{"compound": "hexagonal W₃Se₄S₂(0001)", "space_group": "P6̄m2", "system": "Se-terminated, with W, Se and S beneath, from the bulk band edges", "method": "HSE06", "surface ionization energy [eV]": 5.34}
{"compound": "monoclinic Pb₄S₃Se(010)", "space_group": "P2₁/m", "system": "6.3 Å film", "method": "PBEsol", "surface ionization energy [eV]": 4.51}
{"compound": "LiBeP", "space_group": "P4/nmm", "system": "(001) surface", "method": "r2SCAN", "surface ionization energy [eV]": 3.22}
{"compound": "hexagonal nickel dioxide(0001)", "space_group": "P6₃mc", "system": "O-terminated, with Ni beneath, from the bulk band edges", "method": "HSE06", "surface ionization energy [eV]": 9.45}
{"compound": "monoclinic antimony selenide(201)", "space_group": "C2/m", "system": "Se-terminated, with Se, Sb, Sb and Se beneath, from the bulk band edges", "expt.": "Sb2Se3 (orthorhombic, Pbnm setting, Pnma): surface ionisation energy = 5.13 eV ((100) face, XPS valence band edge and secondary electron cut-off)", "method": "HSE06", "surface ionization energy [eV]": 5.52}
{"compound": "tetragonal barium calcium tungstate(100)", "space_group": "I4/m", "method": "r2SCAN", "surface ionization energy [eV]": 5.33}
{"compound": "Ni5O8", "space_group": "C2/m", "system": "(100) surface, ending in Ni over 4 O, from the bulk band edges", "method": "r²SCAN+U", "surface ionization energy [eV]": 6.03}
{"compound": "cubic pyrochlore calcium pyrotantalate(110)", "system": "terminated by a half layer of O, with a half layer of CaTa, a half layer of O and CaTaO₃ beneath, from the bulk band edges", "method": "r2SCAN", "surface ionization energy [eV]": 5.52}
{"compound": "monoclinic ZnInVF₆(100)", "space_group": "C2", "system": "terminated by a half layer of F, with a half layer of F and F beneath, from the bulk band edges", "method": "HSE06", "surface ionization energy [eV]": 6.81}
{"compound": "triclinic C₁₀H₁₄CdN₄O₄(011)", "space_group": "P1̄", "system": "H-terminated, with H (out of NH₂), C, C (out of CN), C, H, N (out of CN), NH (out of NH₂), H and C beneath, from the bulk band edges", "method": "HSE06", "surface ionization energy [eV]": 6.09}
{"compound": "PbZrO3", "space_group": "Amm2", "system": "(100) surface, ending in PbO over ZrO2, from the bulk band edges", "method": "HSE06", "surface ionization energy [eV]": 5.97}
{"compound": "monoclinic NdSBr(010)", "space_group": "P2₁/c", "system": "S-terminated, with Br beneath, from the bulk band edges", "method": "r²SCAN+rVV10", "remark": "4f levels left out", "surface ionization energy [eV]": 6.86}